Measured properties

- NaBr (Fm-3m): Mixing enthalpy parameter A of rock-salt Na(Br,Cl) mixed crystals, equal to four times the excess enthalpy of the equimolar NaBr0.5Cl0.5 crystal per mole of formula units, relative to pure solid NaBr and NaCl. Positive means that mixing is endothermic. From a least-squares treatment of experimental heats of mixing and phase-equilibrium data: value (experimental) 5 kJ/mol
- Pt (Fm-3m, polycrystal, 1073 K): Partial molar excess Gibbs energy of Mg dissolved in solid fcc Pt at infinite dilution, at 1073 K, per mole of Mg and relative to pure liquid Mg (uncertainty 5 kJ/mol); negative means that dissolving Mg is favourable: value (experimental) -180 kJ/mol
- TePb (Fm-3m): Heat of solution of sodium, as sodium telluride NaTe, in solid PbTe in the dilute range (maximum solubility 1.4 at%); positive means dissolving absorbs heat; uncertainty +19/-11 kJ/mol: value (experimental) 26 kJ/mol
- CsHSO4 (P21/c, 408 K): Enthalpy of the superprotonic transition at 408 K, from the intermediate phase (formed at 333 K) to the high-temperature conducting phase, in CsHSO4 with 24% of the S replaced by Se (positive: heat absorbed on heating): value (experimental) 4.37 kJ/mol
- CeO2 (Fm-3m, powder): Partial molar enthalpy of oxygen incorporation (per mole of O atoms from O2 gas, oxidising Pr3+ to Pr4+; negative is exothermic) in oxygen-deficient CeO2 with 20% of Ce replaced by Pr, at 800-950 °C: value (experimental) -73 kJ/mol
- SiO2 (P3221, powder, 298 K): Enthalpy of transition from alpha-quartz (P3221) to alpha-cristobalite (P41212) at 298 K, per mole of SiO2; positive means cristobalite lies above quartz: value (experimental) 2.84 kJ/mol
- AlHO2 (Pnma, powder, 298 K): Standard enthalpy of formation from the elements of boehmite (the layered gamma-AlOOH polymorph, not Pnma diaspore), per mole of AlOOH, extrapolated to zero surface area (+/- 1.1); boehmite is found metastable with respect to diaspore: value (experimental) -994 kJ/mol
- AlNi3 (Pm-3m, polycrystal, 1587 K): Partial molar enthalpy of mixing of Al in γ'-(Ni,Pt)3Al with 25.1 at.% Pt replacing Ni (23.8 at.% Al) at 1587 K, per mole of Al, relative to pure liquid Al; negative is exothermic: value (experimental) -200.2 kJ/mol
- CdCO3 (R-3c, powder): Enthalpy of mixing of cation-disordered Cd0.5Mg0.5CO3 (half of the Cd replaced by Mg) from 0.5 CdCO3 + 0.5 MgCO3, per mole of cations; positive means endothermic: value (experimental) 4.06 kJ/mol
- MgSiO3 (R-3, powder, 298 K): Enthalpy of the garnet-to-ilmenite transition at 298 K, H(ilmenite) minus H(garnet), per mole of Mg3Al2Si3O12 (MgSiO3 with a quarter of both Mg and Si replaced by Al); the Al-free value is 105.2 kJ per mole of Mg4Si4O12: value (experimental) 150.2 kJ/mol
- RbP(HO2)2 (P21/m, powder): Enthalpy absorbed on heating through the monoclinic P21/m to cubic superprotonic transition, per formula unit, with all Rb replaced by Cs (end member CsH2PO4): value (experimental) 11.6 kJ/mol
- Nb (Im-3m, powder): Heat released (positive = exothermic) on heating the metastable bcc solid solution of 25 at.% Au in Nb, made by ball milling A15 Nb3Au, as it reorders to the A15 compound. It is a bcc-to-A15 transition enthalpy of milled powder, not a mixing enthalpy; the abstract does not say whether the mole is of atoms or of formula units: value (experimental) 4.6 kJ/mol
- SnO2 (P42/mnm, powder): Enthalpy of segregation of Zn (added as ZnO) from the SnO2 lattice to the free surface, per mole of dopant, from the measured surface excess in ZnO-doped nanopowders (negative: Zn is more stable at the surface than in the bulk): value (experimental) -36.4 kJ/mol
- YTaO4 (P2/c, powder, 298 K): Enthalpy of formation from Y2O3 and Ta2O5 at 25 °C, per mole of YTaO4, of the fergusonite M phase (C2/c type, given as I2 in the source); negative is exothermic, uncertainty ±3.4. The P2/c M' phase gives -91.6, so the P2/c to M enthalpy change is zero within error: value (experimental) -91.8 kJ/mol
- TiC (Fm-3m): Regular-solution parameter a0 for O replacing C in rock-salt TiC(1-y)O(y), where the excess Gibbs energy of mixing from TiC and TiO is a0*y*(1-y) per mole of formula (negative means mixing is favoured): value (experimental) -98.8 kJ/mol
- TiO2 (P42/mnm, powder): Enthalpy of the transition from bulk rutile to bulk anatase, H(anatase) - H(rutile), per mole of TiO2; positive means anatase lies higher (uncertainty 0.41 kJ/mol): value (experimental) 2.61 kJ/mol
- AlPO4 (P3121, 298 K): Enthalpy of cristobalite-form AlPO4 (C2221 at room temperature) minus that of berlinite (P3121) at 298 K, per mole of AlPO4; positive means the cristobalite form is less stable (uncertainty 1.2 kJ/mol): value (experimental) 6.1 kJ/mol
- Ti (P63/mmc): Partial molar enthalpy of solution of solid Al in hcp Ti at infinite dilution, per mole of Al (negative is exothermic), extrapolated from EMF data for 2.2-12.4 at.% Al at 923-1061 K: value (experimental) -130.8 kJ/mol
- ZrO2 (P21/c, powder): Apparent activation energy for creating oxygen vacancies, assigned to the bulk, in monoclinic ZrO2 reduced in flowing dry H2 above about 820 K: about 120 kJ/mol (positive: more vacancies at higher temperature). It is a kinetic Arrhenius value, probably set by bulk transport, not an equilibrium formation energy; 3-fold and 4-fold O sites are not distinguished: value (experimental) 120 kJ/mol
- Bi2Te3 (R-3m, polycrystal, 298 K): Heat released (-ΔHmix, positive is exothermic) on forming Bi2Te2Se from 2/3 Bi2Te3 + 1/3 Bi2Se3 at 298 K, per mole of formula units; uncertainty ±1.2: value (experimental) 2.3 kJ/mol